Computed values

1. UBa2CsO5 (space group Immm): r2SCAN+U (remark: One compound that might be among its lowest competing phases, Ba17U11O42 (from the Materials Project, space group P-1, with 70 atoms in its primitive cell), went uncalculated, so the energy above the hull may be too low) energy above hull 0.0 meV/atom
2. Lu6IO12 (space group R-3): r²SCAN energy above hull 2 meV/atom, cohesive energy 6.36 eV/atom, density 9.17 g/cm³, formation energy with spin-orbit coupling -3.128 eV/atom
3. Mo3Ni2K2O12 (space group P21/c): r2SCAN+U energy above hull 0.0 meV/atom, density 3.83 g/cm³
4. PbSrLi2I6 (space group R3): r2SCAN+rVV10 energy above hull 28 meV/atom, cohesive energy 3.02 eV/atom, density 4.79 g/cm³, formation energy with spin-orbit coupling -1.282 eV/atom
5. Cu2PbTeO6 (space group P1): r²SCAN energy above hull 85 meV/atom, cohesive energy 3.93 eV/atom, density 6.97 g/cm³, formation energy with spin-orbit coupling -0.901 eV/atom
6. C4H10Cl2FeN2 (space group C2/c): r2SCAN+rVV10 energy above hull 138 meV/atom, cohesive energy 4.10 eV/atom, density 1.86 g/cm³
7. Cd4B6O13 (space group I-43m): r²SCAN energy above hull 24 meV/atom, cohesive energy 5.56 eV/atom, density 5.04 g/cm³
8. C7H4Cu2N6 (space group P212121): r2SCAN+rVV10 energy above hull 278 meV/atom, cohesive energy 5.13 eV/atom, density 2.47 g/cm³
9. V2MgO2F8 (space group C2/m): r2SCAN+rVV10 energy above hull 0.0 meV/atom, cohesive energy 5.02 eV/atom, density 2.87 g/cm³
10. Ni3P4O14 (space group P1): r2SCAN+U energy above hull 125 meV/atom, density 3.62 g/cm³
11. WYO4Br (space group P-1): r²SCAN energy above hull 0.0 meV/atom, cohesive energy 6.29 eV/atom, density 5.51 g/cm³, formation energy with spin-orbit coupling -2.737 eV/atom
12. UNaSb2S6 (space group R3): r2SCAN+rVV10 energy above hull 83 meV/atom, cohesive energy 3.99 eV/atom, density 4.43 g/cm³, formation energy with spin-orbit coupling -0.879 eV/atom
13. H4B2O4 (space group P21/c): r2SCAN+rVV10 energy above hull 187 meV/atom, cohesive energy 4.78 eV/atom, density 1.78 g/cm³
14. PbKFr2F6 (space group Fm-3m): r²SCAN energy above hull 16 meV/atom, density 6.07 g/cm³, formation energy with spin-orbit coupling -2.660 eV/atom
15. AlKH3 (space group Imm2): r²SCAN energy above hull 43 meV/atom, cohesive energy 2.53 eV/atom, density 1.26 g/cm³
16. Dy2TbCs3Se6 (space group C2/m): r2SCAN+rVV10 (remark: 4f levels left out) energy above hull 3 meV/atom, density 5.89 g/cm³
17. Bi2TbTl3Te6 (space group C2/m): r2SCAN+rVV10 (remark: 4f levels left out) energy above hull 7 meV/atom, density 7.81 g/cm³, formation energy with spin-orbit coupling -0.575 eV/atom
18. C3H3O3N2Br (space group P21/m): r2SCAN+rVV10 energy above hull 672 meV/atom, cohesive energy 4.22 eV/atom, density 2.36 g/cm³
19. RbCeVO5 (space group C2/c): r²SCAN energy above hull 55 meV/atom, cohesive energy 5.88 eV/atom, density 4.27 g/cm³
20. C10H12ClCuNO4 (space group P-1): r2SCAN+rVV10 energy above hull 219 meV/atom, cohesive energy 4.74 eV/atom, density 1.86 g/cm³
21. Na4Ga3Ge3O12Br (space group P-43n): r²SCAN energy above hull 0.0 meV/atom, cohesive energy 4.59 eV/atom, density 3.40 g/cm³
22. C30H26CuN4O4 (space group P-1): r2SCAN+rVV10 energy above hull 166 meV/atom, cohesive energy 5.18 eV/atom, density 1.53 g/cm³
23. ordered Cd0.5Zn0.5O (space group R3m): r²SCAN energy above hull 100 meV/atom, cohesive energy 3.40 eV/atom, density 6.27 g/cm³
24. NpCs3Br6 (space group P21/c): r2SCAN+U energy above hull 20 meV/atom, density 4.04 g/cm³